fluorite UO2: theory against experiment

Longitudinal speed of sound. Calculations give 5.43 km/s with r²SCAN+U. In the lab it is 5.44 km/s (298 K).

Debye temperature. Calculations give 393 K with r²SCAN+U. Experiment gives 385 K (from elastic constants, from measured elastic constants).

Poisson's ratio. Calculations give 0.309 with r²SCAN+D3, 0.308 with DFT (LDA), 0.309 with DFT-PBE, 0.307 with revPBE+D3, 0.311 with RPBE, 0.308 with optB86b-vdW, 0.308 with PBE+D3, 0.309 with BEEF-vdW, 0.308 with DFT-PBEsol, 0.313 with r²SCANh, 0.31 with r²SCAN+D4, 0.31 with revPBE, 0.31 with r²SCAN+U and 0.311 with DFT (r2SCAN). Measurements give 0.302 (fluorite, 298 K, sample density 10.37 g/cm3) and 0.325 (CaF2 type, ceramic).